{"formula": "Hf3Mn2Pd", "sg": "P4/mmm", "xc": "r²SCAN", "calculated band gap with spin-orbit coupling [eV]": 0.00}
{"formula": "MnH2Br4", "sg": "P-1, no. 2", "xc": "r2SCAN+U+rVV10", "electrons per atom (filled shells, Mn 3d)": 5.2, "band centre from the valence band top (filled shells, Mn 3d) [eV]": -3.45, "electrons per atom (filled shells, H 1s)": 0.5, "band centre from the valence band top (filled shells, H 1s) [eV]": -5.83, "electrons per atom (filled shells, Br 4p)": 5.4, "band centre from the valence band top (filled shells, Br 4p) [eV]": -2.38}
{"formula": "Mg3N2", "sg": "P6_3/mmc, no. 194", "case": "temperature: 600 K", "xc": "r²SCAN", "median free path (heat carriers) [nm]": 5.4, "median speed (heat carriers) [km/s]": 4.9, "median lifetime (heat carriers) [ps]": 1.0}
{"formula": "NaH2PO4·2H2O", "sg": "P2_12_12_1, no. 19", "xc": "r2SCAN with spin–orbit coupling", "valence spin splitting [meV]": 0.00, "conduction spin splitting [meV]": 0.00}
{"formula": "KCaFeCl5", "sg": "C2/c, no. 15", "xc": "r2SCAN+U+rVV10", "mean field temperature [K]": 1.3, "Curie Weiss temperature [K]": -1.4, "magnon bandwidth [meV]": 0.20}
{"formula": "Pd8AuIn2", "sg": "C2/m", "xc": "r²SCAN", "elastic constant (C44) [GPa]": 61.1, "elastic constant (C55) [GPa]": 31.0, "elastic constant (C66) [GPa]": 65.3, "elastic constant (C15) [GPa]": -16.7, "elastic constant (C25) [GPa]": 6.9, "elastic constant (C35) [GPa]": 14.6}
{"formula": "K2Sc2Se3", "sg": "R-3m, no. 166", "xc": "r²SCAN", "volume [Å³ per atom]": 29}
{"formula": "CeB4", "sg": "P4/mbm", "xc": "HSE06+D3", "volume [Å³ per atom]": 10, "measured": "volume = 10.64 Å³/atom (diffraction)"}
{"formula": "TlRh(CO3)2", "sg": "R-3, no. 148", "xc": "r²SCAN", "energy above hull [meV/atom]": 0.0, "cohesive energy [eV/atom]": 5.21, "density [g/cm³]": 5.51, "formation energy with spin-orbit coupling [eV/atom]": -1.214}
{"formula": "MnTe2O5", "sg": "Pbcn", "case": "at 300 K", "xc": "r2SCAN+U", "lattice thermal conductivity [W/(m K)]": 1.8, "isotopically pure lattice thermal conductivity [W/(m K)]": 1.8, "lattice thermal conductivity in 100 nm grains [W/(m K)]": 1.5, "lattice thermal diffusivity [mm²/s]": 0.86, "isochoric heat capacity [MJ/(m³ K)]": 2.14, "heat capacity weighted anharmonic linewidth percent of frequency": 3.6}
{"formula": "Y4Se3S", "sg": "Cmmm, no. 65", "xc": "r²SCAN", "unscreened plasma energy of free electrons [eV]": 3.71, "least unscreened plasma energy over polarisations [eV]": 2.95, "lowest plasmon [eV]": 2.84, "width of clear window above plasmon [eV]": 0.00, "plasmonic quality −ε1/ε2 at 633 nm": 1.2, "sunlight absorbed by an opaque piece [%]": 37}
{"formula": "Fm-3m TiC(100) deposited on Fm-3m K2PdCl6(100)", "xc": "r2SCAN+rVV10", "shortest distance across [Å]": 2.66, "interface dipole [eV]": -0.25}
{"formula": "NiTiO3", "sg": "P1, no. 1", "xc": "r2SCAN+U", "shear modulus [GPa]": 91.7, "Young's modulus [GPa]": 239, "Poisson ratio": 0.30, "density [g/cm³]": 5.07, "hydrostatic bulk modulus [GPa]": 199, "universal anisotropy index": 0.06, "measured": "NiTiO3 (R-3): density = 5.08 g/cm³"}
{"formula": "Ba5Ho8Zn4O21", "sg": "I4/m", "xc": "r²SCAN", "elastic constant (C16) [GPa]": 6.8}
{"formula": "Ti5Ta2Al2", "sg": "C2/m, no. 12", "xc": "r²SCAN", "resistivity times mean free path along worst axis [×10⁻¹⁶ Ω m²]": 40.7}
{"formula": "LaYGa2O6", "sg": "Pmc2_1, no. 26", "xc": "r²SCAN", "remark": "signs depend on the cell's orientation", "piezoelectric strain coefficient (d15) [pC/N]": -1.0, "piezoelectric strain coefficient (d24) [pC/N]": -0.5, "piezoelectric strain coefficient (d31) [pC/N]": -0.6, "piezoelectric strain coefficient (d32) [pC/N]": 1.5, "piezoelectric strain coefficient (d33) [pC/N]": -1.3}
{"formula": "Cu2(PO4)F", "sg": "C2/c, no. 15", "case": "temperature: 300 K", "xc": "r²SCAN", "frequency below which heat is carried (90%) [cm-1]": 365}
{"formula": "CsLiSnBr4Cl2", "sg": "C2, no. 5", "case": "ε_biax = -3% in the (001) plane, all other strains zero", "xc": "GGA-PBEsol", "calculated band gap [eV]": 2.2}
{"formula": "Na2Se2", "sg": "P63/mmc", "xc": "r2SCAN+rVV10", "elastic constant (C11) [GPa]": 48.1, "elastic constant (C12) [GPa]": 24.6, "elastic constant (C13) [GPa]": 10.6, "elastic constant (C33) [GPa]": 52.0, "elastic constant (C44) [GPa]": 13.3}
{"formula": "BaMgPdSn2", "sg": "I-4m2, no. 119", "xc": "r²SCAN", "quadrupole coupling size (Mg) [MHz]": 1.44, "highest NQR line (Mg) [MHz]": 0.433, "field gradient Vzz (Pd) [×10²¹ V/m²]": 0.42, "field gradient's asymmetry (Pd)": 0.00, "quadrupole coupling size (Pd) [MHz]": 6.76, "highest NQR line (Pd) [MHz]": 2.03}
{"formula": "RaTa2O6", "sg": "Pbam, no. 55", "xc": "r2SCAN with spin–orbit coupling", "valence spin splitting [meV]": 0.00, "valence spin splitting coefficient α [eV Å]": 0.00, "conduction spin splitting [meV]": 0.00, "conduction spin splitting coefficient α [eV Å]": 0.00}
{"formula": "CsAuPuTe3", "sg": "P2_1/m, no. 11", "xc": "r2SCAN+rVV10", "largest spin moment within a sphere [μB]": 4.61}
{"formula": "Sc5Ag4Zn", "sg": "P4/mmm, no. 123", "case": "-1.5% uniaxial strain parallel to [110]", "xc": "r2SCAN+SOC", "density of states within about 0.2 eV of the Fermi level [states/eV per atom]": 0.734}
{"formula": "Hf2ZnN", "sg": "C2/m, no. 12", "xc": "r²SCAN", "density of states within about 0.4 eV of the Fermi level [states/eV per atom]": 0.358}